Computed values

| Crystal | Space group | System | Method | Remark | Result |
|---|---|---|---|---|---|
| HfThCl8 | No. 119 | - | HSE06+BSE | doubtful | lowest direct exciton binding energy 0.811 eV; index of refraction n at a wavelength of 589 nm accounting for electron-hole attraction 2.172 |
| Ni2SbTe | No. 187 | - | derived from a Pourbaix diagram (r2SCAN, with tabulated energies of ions and oxides) | - | maximum Pourbaix decomposition energy per Ni atom at pH 14 from −0.2 to 0.2 V 0.20 eV |
| Ca2LaAgSe4 | P2/m | - | r2SCAN+rVV10 | - | density of states effective mass for electrons 0.93 m₀; CB effective density of states at room temperature 2.3e+19 cm⁻³; energy difference between the first and second conduction bands 1.27 eV; effective mass (holes) 1.0 m₀; hole DOS effective mass 2.2 m₀; effective density of states in the valence band at room temperature 8.1e+19 cm⁻³ |
| Ba8RhPtAu2 | No. 10 | - | DFT (r2SCAN) | - | V/N 46 Å³ per atom |
| Mg2TiO4 | No. 91 | - | DFT (r2SCAN) | - | heat capacity per unit mass at room temperature 0.805 J g⁻¹ K⁻¹ |
| orthorhombic MnCoSi | - | - | DFT (r2SCAN) | - | average phonon frequency of the Mn atoms 191 cm-1; average phonon frequency of the Co atoms 237 cm-1; average phonon frequency of the Si atoms 356 cm-1 |
| Sr2Pt4AgIn3 | No. 115 | - | DFT (r2SCAN) | - | worst-axis ρ_0λ 20.2 ×10⁻¹⁶ Ω m² |
| Zn2SeS | No. 115 | at 300 kelvin | DFT (r2SCAN) | - | κ_lat (a axis) 20 W/m-K; lattice thermal conductivity κ_l in the b direction 20 W/m-K; κ_L,c 18 W/m-K |
| Ti6SnTe | No. 200 | - | r2SCAN+rVV10 | - | calculated density 6.24 g cm⁻³; energy above the convex hull of competing phases 21 meV per atom; cohesive energy per atom 4.82 eV/atom; Fermi-level density of states 0.70 per eV per atom |
| HfTi2C | No. 65 | - | DFT (r2SCAN) | - | incompressibility 140 GPa |
| Ca2NdCd2 | No. 127 | - | DFT (r2SCAN) | 4f moments left out; the magnetic order is undecided | maximum local magnetic moment 0.12 Bohr magnetons; saturation magnetization 0.03 T; spin polarization ratio at the Fermi energy (absolute value) 15 % |
| spinel ZnGa2O4 | Fd-3m | Zn vacancy | r2SCAN with HSE06 band edges | - | spectral width of the emission at room temperature (e⁻ capture, initial q = -1) 0.66 eV |
| Fe3Ni4Zn | No. 47 | - | DFT (r2SCAN) | - | per-atom electron population of the occupied Fe(3d) states 6.7; centre of gravity of the occupied Fe 3d states with respect to the Fermi energy -3.19 eV; per-atom electron population of the occupied Ni(3d) states 8.9; centre of gravity of the occupied Ni 3d states with respect to the Fermi energy -2.27 eV; per-atom electron population of the occupied Zn(3d) states 10; centre of gravity of the occupied Zn 3d states with respect to the Fermi energy -7.48 eV |
| C6H4B2Cl6N2Se | No. 15 | - | r2SCAN+rVV10 | - | principal component of the electric field gradient at the boron site 0.26 ×10²¹ V/m²; boron electric field gradient (EFG) asymmetry parameter 0.45; B quadrupolar coupling constant C_Q (absolute value) 0.253 MHz; highest pure quadrupole resonance frequency of boron 0.131 MHz; principal component of the electric field gradient at the nitrogen site 3.21 ×10²¹ V/m²; nitrogen electric field gradient (EFG) asymmetry parameter 0.02 |
| Sr6RhPt | No. 38 | - | r2SCAN+rVV10 | - | worst-axis ρ_0λ 48.1 ×10⁻¹⁶ Ω m² |
| Ba3Cu2Sc2O5S2 | No. 139 | p-type transport | r2SCAN+SOC | - | S (900 K, doping 1e+18 cm⁻³) 715 μV/K; S (900 K, doping 1e+19 cm⁻³) 517 μV/K; S (900 K, doping 1e+20 cm⁻³) 319 μV/K; S (900 K, doping 1e+21 cm⁻³) 128 μV/K |
| LiYCu4 | No. 216 | - | r2SCAN-L | - | E_form -0.2 eV/atom |
| La8CoAg2 | C2/m | - | DFT (r2SCAN) | - | rigidity modulus 10.7 GPa; Young's modulus of elasticity 28.6 GPa; Poisson's ratio ν 0.34; calculated density 6.37 g cm⁻³; bulk modulus (K) 29.2 GPa; universal anisotropy index (5G_V/G_R + K_V/K_R − 6) 1.5 |
| SrPd2F8 | No. 12 | - | DFT (r2SCAN) | - | stiffness coefficient c46 8.0 GPa |
| LaIr2SnP | No. 129 | 193Ir Mössbauer spectrum | DFT (r2SCAN) | - | site-averaged isomer shift δ_IS (rel. to Ir metal) -0.24 mm/s |
| RbTmSnCl6 | No. 149 | - | r2SCAN+rVV10 | - | density of states effective mass for electrons 2.4 m₀; CB effective density of states at room temperature 9.2e+19 cm⁻³; energy difference between the first and second conduction bands 0.32 eV; effective mass (holes) 7.7 m₀; hole DOS effective mass 8.0 m₀; effective density of states in the valence band at room temperature 5.7e+20 cm⁻³ |
| LiPu2Cl8 | No. 12 | - | r2SCAN+rVV10 | - | plutonium 6d density of states at the Fermi energy per eV per plutonium atom 0.012; plutonium 5f density of states at the Fermi energy per eV per plutonium atom 2.53; chlorine 3p density of states at the Fermi energy per eV per chlorine atom 0.063 |
| HgCdS2 | No. 122 | - | r2SCAN and r2SCAN+rVV10 | - | highest infrared-active longitudinal optical mode frequency 294 cm-1 |
| Sr2PdZn | R3m | (11-20) surface, 8.8 Å film | DFT (LDA) | - | calculated energy gap 0.0 eV |